Calculated properties

crystal & space group & system & expt. & theory & result \\
\hline
Sr2ZrNbO6 & P21/c & u: 3.2, j: 0.29, bands: r2scan, kelvin: 600 & - & r2SCAN+DMFT on the frontier bands at 600 K with U = 3.2 eV and J = 0.29 eV, paramagnetic & band gap in the paramagnetic state (frontier-band DMFT) 0.0 eV; screened local moment along a single axis in paramagnetic frontier-band DMFT 0.6 μB \\
rock-salt MnO & Fm-3m & kelvin: 600 & MnO (Fm-3m): band gap = 4.1 eV (powder, O K-edge x-ray emission and absorption) & PBEsol+DMFT on the frontier bands at 600 K, paramagnetic & band gap in the paramagnetic state (frontier-band DMFT) 4.6 eV; screened local moment along a single axis in paramagnetic frontier-band DMFT 5 μB; instantaneous local moment √⟨m_z²⟩ from DMFT for the frontier bands 4.97 μB \\